Simulation summary

* beta-SrCN2: HSE06 calculated lowest direct bandgap 5.42 eV
* HgZr2O4F2 [C2/m, no. 12]: r²SCANh calculated lowest direct bandgap 4.99 eV, density ρ 6.16 g/cm³, E_compound − E_competing phases 18 meV atom⁻¹
* Sn4Se3Cl2 [P-3m1, no. 164]: HSE06 calculated lowest direct bandgap 0.53 eV, calculated band gap including spin-orbit coupling 0.47 eV
* Pb2HgWO6 [P-1]: r2SCAN calculated lowest direct bandgap 3.48 eV
* LiEuO2 [Pnma, no. 62]: r2SCAN calculated lowest direct bandgap 0.32 eV
* CaAl2Se4 [R-3m]: HSE06+D3 calculated lowest direct bandgap 1.81 eV, density ρ 3.94 g/cm³, E_compound − E_competing phases 112 meV atom⁻¹
* CsRbS [P6_3/mmc, no. 194]: HSEsol calculated lowest direct bandgap 2.96 eV, density ρ 4.01 g/cm³
* GaSe [R3m, no. 160]: HSE06 calculated lowest direct bandgap 2.29 eV, density ρ 4.44 g/cm³, E_compound − E_competing phases -113 meV atom⁻¹; vs observed: band gap = 2.0 eV; GaSe (phase not stated): density = 5.03 g/cm³ (298 K)
* KLi2(OH)3 [P2_1/m, no. 11]: HSE06 calculated lowest direct bandgap 6.62 eV
* NaScS2 [R-3m, no. 166]: HSE06 calculated lowest direct bandgap 3.68 eV
* Be9Al2P8 [P-4, no. 81]: r2SCAN calculated lowest direct bandgap 1.05 eV
* RbNaCdO2 [Pnma, no. 62]: r2SCAN calculated lowest direct bandgap 1.73 eV